PBEsol+DMFT predicts that CoCuPt8 (Cmmm) has an electronic heat capacity coefficient γ of 201.9 mJ/(mol K²).

PBEsol+DMFT predicts that delafossite PdCoO2 ([1-100] axis strained uniaxially by -0.75%) has an electronic heat capacity coefficient γ of 1.336 mJ/(mol K²). As measured, unstrained PdCoO2 (R-3m) has a Sommerfeld coefficient of 1.28 mJ/(mol K²).

PBEsol+DMFT gives VMo2TaS8 (Pmm2) an electronic heat capacity coefficient γ of 13.33 mJ/(mol K²).

PBEsol+DMFT gives the (001) facet of NiAu2Zn2 (C2/m) (5.3 Å slab) an electronic heat capacity coefficient γ of 6.115 mJ/(mol K²).

PBEsol+DMFT predicts that Pt8NiAg (P2/m) has an electronic heat capacity coefficient γ of 46.31 mJ/(mol K²).

PBEsol+DMFT predicts that CoPd (P3m1) has an electronic heat capacity coefficient γ of 39.74 mJ/(mol K²).

PBEsol+DMFT predicts that CoFe8 (I4/mmm) has an electronic heat capacity coefficient γ of 66.222 mJ/(mol K²).

PBEsol+DMFT gives L12 TaRh3 an electronic heat capacity coefficient γ of 5.356 mJ/(mol K²).

PBEsol+DMFT gives BC2V6 (R-3) ((0001) in-plane biaxial strain of +1%) an electronic heat capacity coefficient γ of 24.858 mJ/(mol K²).

PBEsol+DMFT gives TiZnGa (P-6m2) an electronic heat capacity coefficient γ of 3.564 mJ/(mol K²).

PBEsol+DMFT predicts that SrPd2P2 (I4/mmm) has an electronic heat capacity coefficient γ of 4.115 mJ/(mol K²). Measurements on SrPd2P2 (I4/mmm) find a Sommerfeld coefficient of 6.15 mJ/(mol K²) (by low-temperature heat capacity, on a single crystal).

PBEsol+DMFT gives MnAl2 (P4/mmm) an electronic heat capacity coefficient γ of 21.450 mJ/(mol K²).